Simulation summary

At the PET-OMAD-S (machine-learned potential) level, Al1 In2 Sc1 [P4/mmm, #123] (using the YIn₂Al cell parameters) shows a lowest ω_opt(Γ) (< 0 if imaginary) of 75.04 1/cm.
At the DFT (r2SCAN) level, Bi1 Co1 Zr3 [P2₁/m, #11] shows an average volume per atom of 21 Å³/atom.
At the DFT (r2SCAN) level, Ba1 Ca5 [Cm, #8] shows an average volume per atom of 47 Å³/atom.
According to DFT-PBEsol, MgCdS2 [R3m] has an average volume per atom of 24 Å³/atom.
According to PBEsol+DMFT, Mo1 S2 Se2 Te2 W2 [P3m1, #156] has a largest lasting magnetic moment of any d shell in the paramagnetic regime of 0.000 μB, a highest instantaneous on-site magnetic moment of the d electrons of 1.761 μB and a quasiparticle mass enhancement of 1.012.
According to HSE12s, PtSi [C2/m] has a calculated energy band gap of 0.0 eV. In the lab, PtSi (phase not stated) shows a band gap of 0 eV (metallic, no gap).
According to DFT (r2SCAN), Mg6 Sn3 Sr2 [P-62m, #189] has an average interband contribution to Im(ε) in the 800–2500 nm range of 18.
According to DFT-PBEsol, the (100) facet of Al2 Cu8 Ga1 [P-1, #2] (7.1 Å thick film) has a work function φ of 4.4 eV.
According to DFT (r2SCAN), NiPt3 [Cmmm] has an unscreened free-carrier plasma energy ħω_p of 6.97 eV, a minimum unscreened plasma energy over polarizations of 6.55 eV, a plasmonic quality factor −ε1/ε2 at 633 nm of 0.91, a solar energy absorption of an opaque layer of 23 %, a visible light transmission (VLT) through a 10 nm film of 19 % and a spectral width of the indefinite-permittivity range of 0.00 eV.
According to DFT (r2SCAN), B3 Ba3 Br1 O9 Pb2 [C222₁, #20] (remark: without LO-TO splitting) has a highest optical phonon frequency at Γ of 1274 1/cm.
At the DFT (r2SCAN) level, the (010) surface of VCoGe [Pnma] (5.5 Å film) (remark: doubtful) shows a γ_surf of 2.1 J/m2.
At the r2SCAN with HSE06 band edges level, a substitutional Al impurity at the Mg site (AlMg) in tetragonal Sr₂MgWO₆ (remark: further charges may be stable) shows a ZPL position for hole capture by a center of charge 0 of 3.84 eV, a reorganization energy for hole capture by the q = 0 defect of 0.90 eV, an average phonon energy for hole capture in charge state 0 of 80 meV, a S (Huang–Rhys, lower bound) for h⁺ capture at q = 0 of 11.2, a classical barrier ΔEb for non-radiative hole capture in the 0 charge state of 2.39 eV and a PL peak position for radiative hole capture by the 0 charge state of 2.94 eV.
According to r2SCAN+rVV10, Ba1 S4 Sn1 Zn1 [Fdd2, #43] has a C44 of 14.8 GPa, a C55 of 25.6 GPa and a C66 of 15.7 GPa.
At the r2SCAN+rVV10 level, Ag1 Cs2 I6 Np1 [P-3m1, #164] shows a magnitude of the spin contribution to the neptunium magnetic moment in the presence of SOC of 3.69 μB and a total spin mag. moment incl. SO coupling of 3.88 μB per formula unit.
According to hybrid DFT (HSE06), Cu1 S5 Sn2 U1 [Cmc2₁, #36] has a calculated energy band gap of 0.7 eV.
According to DFT (r2SCAN), TaW3Mo4 [Pmmm] (+0.75% biaxial strain in the (100) plane) has a DOS near EF (about ±0.2 eV) of 0.498 states/eV per atom and a mean biaxial stress (tension positive) of 4.097 GPa.
According to vdW-DF2, Br1 I5 P3 Rh3 [P31m, #157] has a lowest ω_opt(Γ) (< 0 if imaginary) of 39.62 1/cm.
According to SevenNet-0 (machine-learned potential), In2 O3 [P6₃/mmc, #194] has an average volume per atom of 14 Å³/atom. When In2 O3 (R-3c) is measured, the volume is 12.61 Å³/atom (diffraction).
At the DFT (r2SCAN) level, AgZn2GaTe4 [I-42m] shows an enthalpy of formation of -0.4 eV/atom.
At the r2SCAN with spin–orbit coupling level, conduction-band electrons in Ge1 Pt1 Se3 [C2/m, #12] (remark: The undoped crystal's own electrons and holes change the coefficient by 10 μV/K or more up to 10¹⁸ per cm³ at 900 K, and the second set's often at heavier doping and lower temperature too. Those values hang on the gap, and on giving electrons and holes the same relaxation time. r2SCAN usually makes a gap too narrow. HSE06 gives these bands a gap of 1.34 eV) shows a thermoelectric power (TEP) at 900 K with doping of 1e+18 per cubic centimetre of -461 uV/K, a thermoelectric power (TEP) at 900 K with doping of 1e+19 per cubic centimetre of -342 uV/K, a thermoelectric power (TEP) at 900 K with doping of 1e+20 per cubic centimetre of -178 uV/K and a thermoelectric power (TEP) at 900 K with doping of 1e+21 per cubic centimetre of -101 uV/K.
At the HSE06 with spin–orbit coupling level, conduction-band electrons in EuGe2-type SrGe₂ shows a thermoelectric power (TEP) at room temperature with doping of 1e+18 per cubic centimetre of -21 uV/K, a thermoelectric power (TEP) at room temperature with doping of 1e+19 per cubic centimetre of -21 uV/K, a thermoelectric power (TEP) at room temperature with doping of 1e+20 per cubic centimetre of -25 uV/K and a thermoelectric power (TEP) at room temperature with doping of 1e+21 per cubic centimetre of -23 uV/K.
According to DFT (r2SCAN), Ba2 Ni1 O6 Pt1 [Fm-3m, #225] has a bulk elastic modulus of 141 GPa.
At the r2SCAN+rVV10 level, CrSb2S6 [C2/m] (at 300 K) shows a cubic force at classical thermal amplitudes (% of harmonic) of 17, a percent 4-phonon contribution to τ⁻¹ of heat-carrying phonons of 5 and a percent of lattice heat conduction due to interband phonon tunneling of 2.
At the PBE0 level, the Al-Al pair (AlSi–AlSi) in low quartz (SiO₂) shows an association energy (positive means attraction) for (Al_Si–Al_Si)¹⁻ from Al_Si¹⁻ + Al_Si⁰ of 0.71 eV and an association energy (positive means attraction) for (Al_Si–Al_Si)²⁻ from Al_Si¹⁻ + Al_Si¹⁻ of -1.37 eV.